Q: What does HSE06 give for trigonal LaGeI (P3̄m1, #164)?
A: The calculated SOC-corrected band gap is 0.00 eV.

Q: What does r2SCAN+U give for monoclinic Cu₂CaSr₃O₆ (Cm, #8)?
A: The formation energy from the elements is -2.4 eV atom⁻¹.

Q: What does r2SCAN+rVV10 give for Pm-3m RuAl(110) on I-42d CdGeAs2(101)?
A: The shortest interatomic distance across the interface is 2.40 Å and the interface dipole Δ is 0.420 eV.

Task: estimate the r2SCAN result for MoFeB (Pnma).
Answer: crystal density 8.57 g/cm3, energy above the convex hull of competing phases 44 meV atom⁻¹, cohesive energy per atom 5.83 eV atom⁻¹ and total DOS at the Fermi energy 0.50 per eV per atom

Q: What does r2SCAN with HSE06 band edges give for F vacancy in SrCuTeF (P4/nmm)?
A: The zero-phonon energy for electron capture at a centre of charge +1 is 1.37 eV, the lattice relaxation energy for electron capture by the +1 charge state is 0.52 eV, the mean phonon energy ħω for electron capture at q = +1 is 20 meV, the lower bound on the Huang–Rhys factor S for electron capture in charge state +1 is 26.3, the classical barrier for nonradiative electron capture in the +1 charge state is 0.35 eV and the peak photon energy emitted if electron capture by the +1 charge state is radiative is 0.85 eV.

Task: estimate the r2SCAN+rVV10 result for GeS₂(001)/YF₃(101).
Answer: interfacial work of separation 0.25 J/m2, shortest interatomic distance across the interface 2.76 Å and interface dipole Δ -0.22 eV

Task: estimate the r2SCAN result for orthorhombic CuPt₆Rh₅ (Immm, #71).
Answer: magnetic moment 0.4 μB/atom

Task: estimate the r2SCAN result for monoclinic Np₃HgK₂O₁₂ (C2/m, #12).
Answer: neptunium 5f occupation number per atom 3.6, centre of gravity of the occupied Np 5f states with respect to the top of the valence band -2.33 eV, oxygen 2p occupation number per atom 4.5 and centre of gravity of the occupied O 2p states with respect to the top of the valence band -2.68 eV

Q: What does r2SCAN give for a disordered solid solution of Sc₁.₈In₀.₂Ge₂O₇ (C2/m, #12)?
A: The mixing enthalpy is -0.1 meV atom⁻¹, the alloy interaction parameter is -0.008 eV per shared site, the crystal density is 4.36 g/cm3 and the relative volume of mixing ΔV_mix/V_Vegard is -0.2 %.

Task: estimate the r2SCAN result for tetragonal Ir₄LaB₄ (P4₂/n, #86).
Answer: boron 2p occupation number per atom 2.4 and DOS-weighted average of E − EF over occupied B 2p states -5.24 eV

Q: What does r2SCAN+rVV10 shifted to the HSE06 gap give for Fr2Cd2Te3 (C2/m)?
A: The real part of the refractive index for E ∥ b at 589 nm is 2.56, the principal index of refraction at λ = 589 nm with vibration direction 24° from c is 2.66 and the refractive index n at 64° from [100] (λ = 589 nm) is 2.90.

Q: What does r2SCAN give for a (101̄0) slab of trigonal Ti₃AgS₆ (P3̄1c, #163) (AgTi₂S₄-terminated, with Ti₂S₄ beneath)?
A: The tensile surface stress τ averaged over in-plane directions is -0.2 N/m.

Q: What does r2SCAN+U give for monoclinic Mn₃Cu₂O₈ (C2/m, #12)?
A: The effective density of states in the valence band at room temperature is 7.2e+20 per cm³, the VB1–VB2 splitting in the spin channel of the VBM is 0.13 eV and the energy separation between the spin-up and spin-down valence-band maxima is 0.42 eV.

Task: estimate the r2SCAN result for Ca2Ga(CN2)2N (P21/m).
Answer: crystal density 2.92 g/cm3 and cohesive energy per atom 5.51 eV atom⁻¹

Task: estimate the PBEsol+DMFT at 600 K with a fixed double counting result for monoclinic Mn₂GeSi (P2₁, #4) (double counting: fixed, bands: pbesol, kelvin: 600).
Answer: magnetic-ion PDOS normalized to the total DOS at the poorer DMFT gap edge (0 when the gap is absent or determined by a wide band) 0.00 %

Task: estimate the r2SCAN+rVV10 result for monoclinic C₅H₁₁Cl₂N₃ (P2₁, #4).
Answer: elastic modulus c11 25.6 GPa, elastic modulus c12 16.0 GPa, elastic modulus c13 16.1 GPa, elastic modulus c22 22.6 GPa, elastic modulus c23 10.6 GPa and elastic modulus c33 25.8 GPa

Q: What does LDA give for a (010) slab of monoclinic ZnCd₃S₃Te (Cm, #8) (t_film = 8.3 Å)?
A: The E_vac − E_CBM is 4.2 eV.

Q: What does HSE06 give for Ag3AsS3 (R3c)?
A: The calculated min. direct gap is 2.47 eV and the calculated SOC-corrected band gap is 1.89 eV.
In experiments on it, the smallest direct gap is 2.17 eV (optical absorption) and the optical gap is 2.01 eV (with the transitions taken as indirect, at an unstated temperature, from a Tauc plot).

Task: estimate the r2SCAN+rVV10 result for Sn2Te5 (C2/m).
Answer: sliding energy barrier 6.26 meV/Å^2 and energy barrier for interlayer sliding at the more resistant gap if two exist 6.26 meV/Å^2

Q: What does PBEsol give for trigonal Sc₆O (P3̄1m, #162) (uniaxially strained by -3% along [0001])?
A: The volume is 20 A^3/atom.

Task: estimate the PBEsol result for wurtzite SiC (wurtzite input cell).
Answer: volume 10 A^3/atom
In the lab, it shows a volume of 10.34 Å³/atom (diffraction).

Q: What does r2SCAN give for WCrB (Pnma) (remark: metallic, and in good metals electrons carry most of the heat)?
A: The bulk modulus divided by modulus of rigidity is 1.72, the longitudinal wave velocity is 6.83 km/s, the S-wave velocity VS is 3.90 km/s, the mean sound velocity vm is 4.34 km/s, the θD is 587 K and the minimum phonon thermal conductivity is 1.7 W m⁻¹ K⁻¹.

Q: What does r2SCAN give for cubic ZnMgSrBa (F4̄3m, #216)?
A: The formation energy from the elements is -0.1 eV atom⁻¹.

Q: What does r2SCAN+rVV10 give for cubic Pt₂ScY (Fm3̄m, #225)?
A: The mean density of states in a window of roughly ±0.4 eV centred on EF is 0.547 states/eV per atom.

Task: estimate the r2SCAN+rVV10 with HSE06 band edges result for a Hg vacancy in monoclinic Zn₂HgSe₃ (Cc, #9) (optimal growth conditions for forming the defect).
Answer: formation energy at the VBM for charge state +2 1.70 eV, formation energy at the VBM for charge state +1 2.74 eV, formation energy at the VBM for charge state 0 2.05 eV and formation energy at the VBM for charge state -2 2.76 eV

Task: estimate the r2SCAN with HSE06 band edges result for P substituting for N in orthorhombic SrSi₆N₈ (Imm2, #44) (crystallographic site 4c, frac. coords. [0.21, 0, 0.56]).
Answer: number of unpaired spins in charge state +2 0.00, number of unpaired spins in charge state +1 1 and number of unpaired spins in charge state 0 0.00

Task: estimate the r2SCAN+rVV10 shifted to the HSE06 gap result for monoclinic YCe₂K₃S₆ (C2/m, #12).
Answer: refractive index n (λ → ∞) 2.00, electronic part of the relative permittivity (εel) 4.02, refractive index at 589 nm 2.06, static electronic birefringence 0.097, birefringence at 589 nm 0.115 and Abbe number Vd 23

Q: What does r2SCAN give for hexagonal CuNiCa₂P₂ (P6̄m2, #187)?
A: The formation energy from the elements is -1.0 eV atom⁻¹.

Task: estimate the r2SCAN+rVV10 result for rhombohedral AgBa₂O₂Br (R3̄m, #166).
Answer: ab-plane effective electron mass 0.84 mₑ and conduction-band effective mass along c 3.2 mₑ

Q: What does r2SCAN with HSE06 band edges give for interstitial B in monoclinic BiBO₃ (P2₁/c, #14)?
A: The number of unpaired spins in charge state +3 is 0.00, the number of unpaired spins in charge state +2 is 1, the number of unpaired spins in charge state +1 is 0.00, the number of unpaired spins in charge state 0 is 1 and the number of unpaired spins in charge state -1 is 0.00.

Task: estimate the r2SCAN result for hexagonal AlCoTa (P6̄2m, #189).
Answer: Fermi-level DOS projected onto Ta 5d orbitals (per eV per Ta atom) 0.20, Fermi-level DOS projected onto Co 3d orbitals (per eV per Co atom) 0.12 and Fermi-level DOS projected onto Al 3p orbitals (per eV per Al atom) 0.025

Task: estimate the r2SCAN result for trigonal Cu₅AgRu₂ (P3m1, #156).
Answer: unit cell dimension a 2.631 Å, cell parameter along the c axis 17.29 Å, crystal density 10.06 g/cm3, ⟨dNN⟩ 2.567 Å, minimum distance from Ru to its nearest neighbors 2.624 Å and distance from Ru to its farthest first-shell neighbor 2.915 Å